Simulation summary

HSE06 run on TlFeCl3F (No. 6) finished: site magnetic moment (max.) = 3.93 Bohr magnetons, μ_0M_s = 0.00 T, ferromagnetic stabilization energy relative to the lowest competing magnetic order = -49 meV per magnetic atom
PBE+D3(BJ) run on ordered Sb2S1.5Te1.5, isolated sheet, +1% biaxial strain in its plane (remark: doubtful) finished: directional harmonic mean hole mass ⟨1/m_h*⟩⁻¹ = 0.420 mₑ
PBEsol run on SrCaTi2O6 (No. 121), barium substituting for strontium, 1 in 4 (remark: doubtful: it includes the strain energy of another functional's geometry) finished: ΔE_sub = 0.41 eV
r2SCAN run on NaSn2BS6 (No. 122) finished: ρ = 3.17 g/cm³, cohesion energy = 3.72 eV atom⁻¹
bond-order (force field) run on cubic GaAs(110) slab, 22.4 Å film finished: surface energy γ = 1.09 J m⁻² [observed: surface energy = 0.76 J/m² ((110) face, fracture surface energy)]
PBEsol run on AlB2-type ZrB2 finished: room-temperature resistivity = 4.8 μΩ cm [observed: resistivity = 9.2 μΩ cm (hexagonal)]
r2SCAN run on ZrTc2Ga (No. 225) (remark: the magnetic order is undecided) finished: site magnetic moment (max.) = 0.81 Bohr magnetons, absolute value of the spin polarization at E_F = 10 %
r2SCAN+rVV10 run on KSnBr3 (No. 148) finished: net magnetic moment μ = 0.00 μB per atom
r2SCAN run on K3OsNb2O9 (P-3m1) finished: ρ = 5.68 g/cm³, cohesion energy = 5.62 eV atom⁻¹
rigid-ion Morse (force field) run on rutile-type SiO2, at 2.5 GPa finished: cell volume per atom = 8.3 A^3/atom [observed: SiO2 (P42/mnm) at ambient pressure: volume = 7.79 Å³/atom (diffraction)]
r2SCAN+rVV10 run on CuMgI3 (No. 164) finished: ρ = 5.02 g/cm³, E_compound − E_competing phases = 6 meV atom⁻¹, cohesion energy = 2.87 eV atom⁻¹
r2SCAN+U run on Eu2Cr5O10 (P-1) finished: ρ = 5.71 g/cm³, E_compound − E_competing phases = 7 meV atom⁻¹, DOS at the Fermi level = 0.64 per eV per atom
PBEsol run on Li2AuIn (F-43m) finished: cell volume per atom = 16.6 A^3/atom [observed: volume = 16.90 Å³/atom (diffraction)]
r2SCAN run on Li2ZnMo2N4 (No. 166) finished: ρ = 6.56 g/cm³, E_compound − E_competing phases = 9 meV atom⁻¹, cohesion energy = 4.51 eV atom⁻¹
r2SCAN+U run on CsZnNiF6 (No. 74) finished: cell volume per atom = 14.8 A^3/atom
LDA run on ordered W0.5Mo0.5Se2 (No. 59), isolated sheet, 2 layers finished: cleavage energy = 0.30 J m⁻²